First-principles data

HSE06 with spin–orbit coupling predicts that p-type conduction in calcium titanium oxide Ca$_{6}$TiO$_{8}$ [#225] has a S at carrier concentration 1e+18 cm⁻³ and T = 600 K of 811 uV/K, a S at carrier concentration 1e+19 cm⁻³ and T = 600 K of 613 uV/K, a S at carrier concentration 1e+20 cm⁻³ and T = 600 K of 416 uV/K and a S at carrier concentration 1e+21 cm⁻³ and T = 600 K of 225 uV/K. MS-PBEl predicts that the Ti-Ni-Al compound Ti$_{2}$Ni$_{3}$Al [#123] has a ΔE$_{f}$ of -0.49 eV/atom. Measurements on Cr (Im-3m) find a C11 of 350 GPa (bcc, single crystal, 298 K), a C12 of 67.8 GPa (single crystal, 300 K) and a C44 of 101 GPa (cubic, single crystal, 298 K, adiabatic). r²SCAN predicts that Cr [Im-3m] has a stiffness matrix element C$_{11}$ of 305 GPa, a stiffness matrix element C$_{12}$ of 9.1 GPa and a stiffness matrix element C$_{44}$ of 108 GPa. r2SCAN with HSE06 band edges predicts that interstitial Ge in Mg2GeO4 [Imma] (remark: further charges may be stable) has a ZPL (h⁺ capture at q = +2) of 3.05 eV and a Franck-Condon shift d$_{FC}$ for capture of a hole by a center of charge +2 of 2.55 eV.